LiTi2IrSn2 in I-42d
functional: DFT (r2SCAN)
bulk modulus: 98 GPa

Ce3B2N4 in Immm
functional: DFT (r2SCAN)
density: 7.10 g/cm³
states at Fermi level: 0.63 per eV per atom
lab value: density = 6.86 g/cm³ (orthorhombic, single crystal, calculated from X-ray cell)

Rb3Pd2Sc3Se10 in Cm, no spin
functional: r2SCAN+rVV10
density: 4.55 g/cm³
cohesive energy: 4.15 eV/atom

omega-phase titanium, -1% biaxial strain in the (0001) plane
functional: DFT (PBEsol)
resistivity times mean free path, ρλ (in the basal plane): 11.91 10⁻¹⁶ Ω m²
resistivity times mean free path, ρλ (along c): 14.03 10⁻¹⁶ Ω m²
energy relative to the unstrained cell: 2.743 meV/atom
mean in-plane stress, positive in tension: -2.731 GPa

B2 ScCd in Pm-3m
functional: r2SCAN+rVV10
volume: 22 Å³/atom

NiCuAl in Imm2
functional: DFT (PBEsol)
calculated band gap: 0.0 eV

InGaSe2, ultrathin sheet, two layers, parallel, Se over Ga
functional: PBE+D3(BJ)
binding energy of the two layers: 0.300 J/m²

ScAlAs2 in P-4m2
functional: hybrid DFT (HSE06)
calculated smallest direct gap: 2.148 eV

Ba3SnSi2O9 in C2/c
functional: r2SCAN+rVV10
formation energy: -2.9 eV/atom

Ba7Fe2O10 in I4/mmm
functional: r2SCAN+U
density: 5.96 g/cm³
energy above competing phases: 3 meV/atom

Cs4Te2Se3S in P21/m
functional: r2SCAN+rVV10
density: 4.69 g/cm³
energy above competing phases: 19 meV/atom
cohesive energy: 2.95 eV/atom

Fe2P-type hafnium(IV) oxide
functional: DFT (r2SCAN)
formation energy: -3.7 eV/atom
lab value: HfO2 (P21/c): formation enthalpy = -1117 kJ/mol (298 K)

V2Ni3P3 in Amm2
functional: DFT (r2SCAN)
root-mean-square Fermi velocity: 2.13 10⁵ m/s

zinc metasilicate in R-3c
functional: MACE-MPA-0 (machine-learned potential)
lowest optical phonon at the zone centre (negative if imaginary): 128.7 cm⁻¹

Ca2AuIn in Fm-3m
functional: DFT (PBE)
formation energy: -0.6 eV/atom

Na2US3 in C2/m
functional: r2SCAN+rVV10
volume: 23 Å³/atom

Ga2AlP2As in Cm
functional: DFT (PBEsol)
bulk modulus: 80 GPa

Rb2MnCl5 in Cmcm, double counting: following, kelvin: 600
functional: PBEsol+DMFT at 600 K, paramagnetic
gap of the paramagnet by DMFT: 1.4 eV
paramagnet's largest lasting local moment along one axis by DMFT: 4.0 μB
largest instantaneous local moment along one axis by DMFT: 4.11 μB

parascandolaite (potassium trifluoromagnesate), +0.8% biaxial strain in the (001) plane
functional: WC
calculated smallest direct gap: 7.386 eV

LiCd2 in Cmcm
functional: DFT (r2SCAN)
density: 6.68 g/cm³
energy above competing phases: -8 meV/atom
states at Fermi level: 0.31 per eV per atom

Ir2CuAl in P3m1
functional: DFT (r2SCAN)
density of states within about 0.2 eV of the Fermi level: 0.794 states/eV per atom
mean Fermi velocity: 2.879 10⁵ m/s
shear modulus (Hill average): 120.2 GPa
Young's modulus (Hill average): 308.3 GPa
elastic constant C11: 432.6 GPa
elastic constant C12: 150.1 GPa

V4IrGaC2 in P-6m2
functional: DFT (r2SCAN)
magnetic moment: 0.0 μB/atom

yttrium oxide bromide in R-3m
functional: DD-r2SCANH with spin-orbit coupling
excess of the least direct gap over the band gap by DD-r2SCANH: 0.42 eV

rutile SnO2 in P42/mnm, +1.5% biaxial strain in the (001) plane
functional: DFT (PBEsol)
lowest optical phonon at the zone centre (negative if imaginary): 116.8 cm⁻¹
mean lattice thermal conductivity at 300 K: 36.25 W/(m K)
lattice thermal conductivity across the c axis at 300 K: 28.79 W/(m K)
lattice thermal conductivity along the c axis at 300 K: 51.16 W/(m K)
mean lattice thermal conductivity at 300 K with a single isotope of each element: 38.23 W/(m K)
lab value: unstrained SnO2 (P42/mnm): thermal conductivity = 30.3 W/(m K) (ceramic, 311 K, 98% SnO2, bulk density 6.62 g/cm3); unstrained SnO2 (rutile, P42/mnm): thermal conductivity = 55 W/(m K) (in the basal plane); unstrained SnO2 (tetragonal, P42/mnm): thermal conductivity = 51.4 W/(m K) (single crystal, along c, 298 K, laser flash)